{"compound": "LaTiAsO2", "space_group": "Cmcm, No. 63", "method": "r²SCAN", "elastic stiffness constant C44 [GPa]": 65.8, "elastic stiffness constant C55 [GPa]": 91.4, "elastic stiffness constant C66 [GPa]": 77.4}
{"compound": "Pd2ZnAl8", "space_group": "C2/m, No. 12", "method": "r²SCAN", "mean Bader charge on zinc atoms [e]": -1.07, "mean Bader charge on aluminum atoms [e]": 0.98}
{"compound": "C2H3HgClN", "space_group": "P21/m, No. 11", "method": "r²SCAN", "mean density of states in a window of roughly ±0.4 eV centred on E_F [states/eV per atom]": 0.095}
{"compound": "BaAu2SnSe4", "space_group": "I222", "method": "r2SCAN+rVV10", "elastic stiffness constant C44 [GPa]": 6.9, "elastic stiffness constant C55 [GPa]": 12.8, "elastic stiffness constant C66 [GPa]": 18.0}
{"compound": "ilmenite-type MnNiO3", "space_group": "R-3", "system": "-3% biaxial strain in the (0001) plane", "method": "r2SCAN+SOC", "calculated electronic band gap [eV]": 1.86, "lab value": "MnNiO3 (rhombohedral, R-3): band gap 2.2 eV (nanostructure, UV-visible absorption)"}
{"compound": "LaZnAsN", "space_group": "P63mc, No. 186", "method": "r²SCAN", "EFG V_zz (N) [×10²¹ V/m²]": 2.61, "η_Q(N)": 0.00, "magnitude of C_Q(N) [MHz]": 1.29, "highest N NQR frequency [MHz]": 0.966}
{"compound": "PbYMn2Te8", "space_group": "P4mm, No. 99", "system": "wavelength: 633, thickness: 10", "method": "r2SCAN+rVV10, for the best-conducting or the mean polarisation", "lowest plasmon resonance energy (max-conductivity or avg. polarization) [eV]": 2.03}
{"compound": "Zn7Mo6O24", "space_group": "P-1", "method": "r2SCAN+U", "B_0 [GPa]": 49}